DFT results

r²SCAN predicts that LiTiIr2 in Fm-3m has a volume of 13.5 Å³/atom.
LDA predicts that calcite LuBO3 in R-3c has a volume of 10.9 Å³/atom. Measurements on it find a volume of 11.31 Å³/atom (diffraction).